Q: What does r²SCAN give for monoclinic BaCsLiO7P2 in P21/c?
A: The principal EFG component V_zz at the Cs site is 4.33 ×10²¹ V/m², the η_Q(Cs) is 0.37, the magnitude of e²qQ/h at the Cs site is 0.359 MHz, the position of the highest-frequency peak in the cesium NQR spectrum is 0.076 MHz, the principal EFG component V_zz at the Li site is 0.065 ×10²¹ V/m² and the η_Q(Li) is 0.75.

Task: estimate the SevenNet-0+D3(BJ) (machine-learned potential) result for MgAg2TiSe4 in I-4.
Answer: cell volume per atom 26 Å^3/atom

Task: estimate the r²SCAN result for monoclinic ordered In0.5GaAl0.5O3 in C2/c.
Answer: net magnetic moment μ 0.0 μB per atom

Task: estimate the r²SCAN result for orthorhombic As2Pd in Pnnm.
Answer: D_calc 7.53 g/cc, formation energy with respect to competing phases 22 meV per atom, cohesion energy 3.60 eV/atom and DOS(E_F) 0.26 per eV per atom
When As2Pd (pyrite, Pa-3) is measured, the density is 7.93 g/cm³ (single crystal, calculated from the measured unit cell).

Q: What does r²SCAN+rVV10 give for cubic I8Li6Zn in Fm-3m?
A: The computed bandgap energy is 2.5 eV.

Task: estimate the r²SCAN+U result for tetragonal Mn2O4Zn in I41/a.
Answer: bulk modulus B_0 173 GPa
Measurements on Mn2O4Zn (I41/amd) find a bulk modulus of 197 GPa (powder, high-pressure X-ray diffraction).

Q: What does r²SCAN give for YMg16Al12 in I-43m?
A: The colour parameter L* is 92, the CIELAB a* (+ red, − green) is 0.00, the yellowness (b*) is 0.00 and the chroma in the CIE L*a*b* colour space is 0.00.

Q: What does HSE06 give for the (-111) triclinic BiBr4Te2 surface in P-1 (Br-terminated, with Br and Br beneath, from the bulk band edges)?
A: The E_vac − E_VBM is 7.0 eV.

Q: What does HSE06 with spin–orbit coupling give for holes in SrSe2 in I4/mcm?
A: The Seebeck coefficient at 300 K and a carrier concentration of 1e+18 cm⁻³ is 423 μV K⁻¹, the Seebeck coefficient at 300 K and a carrier concentration of 1e+19 cm⁻³ is 231 μV K⁻¹, the Seebeck coefficient at 300 K and a carrier concentration of 1e+20 cm⁻³ is 81 μV K⁻¹ and the Seebeck coefficient at 300 K and a carrier concentration of 1e+21 cm⁻³ is 26 μV K⁻¹.

Q: What does r²SCAN give for monoclinic BaRhSn in C2/m?
A: The single-crystal elastic constant C44 is 19.8 GPa, the single-crystal elastic constant C55 is 17.8 GPa, the single-crystal elastic constant C66 is 33.3 GPa, the single-crystal elastic constant C15 is 7.9 GPa, the single-crystal elastic constant C25 is 14.3 GPa and the single-crystal elastic constant C35 is -9.0 GPa.

Q: What does HSE06 give for orthorhombic S4Zr3 in Cmmm?
A: The computed bandgap energy is 0.0 eV.

Q: What does r²SCAN give for trigonal O6SrTaTe in P-31c?
A: The maximum ρλ over the transport axes is 542 ×10⁻¹⁶ Ω m².

Q: What does HSE06 give for trigonal BiCaCl6K in P-31c?
A: The computed minimum direct energy gap is 5.30 eV, the computed E_g^SOC is 4.04 eV and the computed minimum direct band gap with spin-orbit coupling is 4.06 eV.

Q: What does HSE06 give for a (110) film of Sc2ZnGa (about 9 Å thick, with Au for the outermost Ga)?
A: The computed bandgap energy is 0.0 eV.

Task: estimate the HSE06 with spin–orbit coupling result for electrons in AuSbO3 in C2/m.
Answer: maximum power factor divided by relaxation time at 300 K 2.7 ×10¹⁰ W/(m K² s), maximum power factor divided by relaxation time at 600 K 7.8 ×10¹⁰ W/(m K² s) and maximum power factor divided by relaxation time at 900 K 14 ×10¹⁰ W/(m K² s)

Task: estimate the r²SCAN result for tetragonal ordered Sc3In0.75Al0.25 in P4/mmm.
Answer: cell volume per atom 23 Å^3/atom

Q: What does r²SCAN give for Sc4O5 in I4/m?
A: The 3d orbital population per Sc atom (occupied states) is 1.5, the centre of gravity of the occupied Sc 3d states with respect to the Fermi energy is -4.94 eV, the 2p orbital population per O atom (occupied states) is 5.0 and the centre of gravity of the occupied O 2p states with respect to the Fermi energy is -6.44 eV.

Task: estimate the PBEsol result for orthorhombic ordered Hf2Fe2CuRhAl0.5In1.5 in Fmm2 ((001)-plane biaxial strain: +0.5%).
Answer: near-Fermi-level density of states (DOS, window half-width ≈ 0.4 eV) 0.649 states/eV per atom, largest local spin magnetic moment μ_spin 1.083 μB, strain energy per atom 0.480 meV per atom and mean in-plane normal stress in the tension-positive convention 1.095 GPa

Q: What does HSE06 give for Al on Mg's site next to a vacancy of Mg in MgO in Fm-3m?
A: The magnetic moment (q = +2) is 3 μB, the magnetic moment (q = +1) is 2 μB, the magnetic moment (q = 0) is 1 μB and the magnetic moment (q = -1) is 0 μB.

Q: What does r²SCAN give for trigonal OTi3 in P312?
A: The cell volume per atom is 14 Å^3/atom.
Experimentally, OTi3 (P-31c) has a volume of 13.72 Å³/atom (diffraction).

Task: estimate the PBEsol result for hexagonal Au2BaSi in P63/mmc (fixed BaNi2Si cell).
Answer: bulk modulus B_0 175 GPa

Task: estimate the r²SCAN result for rhombohedral AgAsSe2 in R-3m (remark: has imaginary modes; without LO-TO splitting).
Answer: highest optical phonon frequency at Γ 201 1/cm

Task: estimate the WC result for BeAl2TeSe3 in P1 (remark: doubtful: it includes the strain energy of another functional's geometry).
Answer: E_f -0.7 eV/atom

Task: estimate the r²SCAN+rVV10 result for NpHCl5 in C2/c.
Answer: local magnetic moment on Np 2.82 μB